Simulation summary

Calculations on NbWAlC (P63mc) with DFT-r2SCAN yield a cell volume per atom of 13.8 Å3/atom.

With GW (G0W0 from PBE), we obtain for rock-salt SrO (#225) (P = 6 GPa) a calculated bandgap energy of 4.90 eV. Experiment gives SrO (Fm-3m) at ambient pressure a band gap of 5.8 eV.

With DFT-r2SCAN, we obtain for Ti2CS (#194) (ε_biax = +2% in the (0001) plane, all other strains zero) a calculated bandgap energy of 0.00 eV. In the lab, unstrained Ti2CS (MAX phase, P63/mmc) shows a band gap of 0 eV (a metal, no gap).

Calculations on a sheet of TiSSe (two layers, parallel, Se over S) with PBE+D3(BJ) yield a density of states within about 0.2 eV of the Fermi energy of 0.245 states/eV per atom and an interlayer binding energy Eb of the two sheets of 0.347 J/m².

With DFT-PBE, we obtain for BaRh4O8 (#87) a crystal density of 7.24 g/cc, a cohesion energy of 4.94 eV per atom and a N(EF) of 0.55 per eV per atom.

With a learned potential, which relaxed it where DFT didn't, we obtain for Sc3Be2Si2As (#166) a volume V from ML-potential-only geometry optimization of 16.07 Å3/atom, a formation energy E_f from a purely MLIP-based relaxation of -0.821 eV per atom and an energy above the convex hull after relaxation with a machine-learned potential alone of 14 meV per atom.

Calculations on NaAlWO5 (Cc) with at 0 K, r²SCAN yield a largest clamped electro-optic coefficient of 14.24 pm/V, a largest n³r at constant strain of 100.0 pm/V and a best-direction ratio of clamped n³r to the dielectric constant along the field of 6.69 pm/V.

Calculations on RbBe2Sb2 (I4/mmm) with DFT-PBEsol yield a line resistivity at 8 nm linewidth and 300 K (square cross-section) of 29.0 μΩ cm.

Calculations on Ca3Cd2In (#123) with DFT-PBEsol yield a phonon-limited resistivity along the most conductive direction at room temperature of 16.65 μΩ cm, a ρ_max/ρ_min over crystal directions of 1.25, a resistivity due to phonon scattering at 77 K, calculated with Ziman's formula of 4.05 μΩ cm, a phonon-limited TCR at room temperature of 0.34 % per K, a Drude relaxation time at room temperature of 8.8 fs and a PBEsol plasma energy of 5.59 eV.

With the Bethe-Salpeter equation (on r²SCAN's bands), we obtain for rutile (TiO2) a Bethe-Salpeter binding energy Eb of the first singlet exciton of 0.228 eV and a singlet–triplet energy gap ΔEST of 5.0 meV. In experiments on it, the exciton binding is 0.004 eV (by wavelength-modulated optical absorption, on a single crystal).

Calculations on Ca4TeS3 (#221) with revPBE (remark: doubtful: it includes the strain energy of another functional's geometry) yield a ΔE_mix vs. Fm-3m CaS and Fm-3m CaTe of 91.79 meV per atom.

Calculations on NaCaBi (#129) with HSE06, of the electrons alone, at long wavelengths yield a refractive index of 2.757 and a linear birefringence of 0.245.

With DFT-PBEsol, we obtain for the (11-20) surface of InGaNAs (#160) (5.4 Å thick film) an avg. NN distance rNN of 2.152 Å, a slab thickness between the outermost nuclei of 4.737 Å and a minimum interatomic distance of 1.896 Å.

Calculations on epsilon-TiH2 (#139) (P = 3 GPa) with r²SCAN+rVV10 (remark: doubtful) yield a mean carrier speed at the Fermi energy of 2.878 10⁵ m/s.

Calculations on Ba3MoN3H (#187) with DFT-HSE06 yield a crystal density of 5.76 g/cc.

With r²SCAN+rVV10 with independent particles and HSE06's gap, at long wavelengths, we obtain for MgCdI4 (#8) (gap: HSE06, wavelength: 589, thickness: 500) a long-wavelength refractive index (IPA) of 1.98 and a long-wavelength birefringence in the independent-particle approximation of 0.042.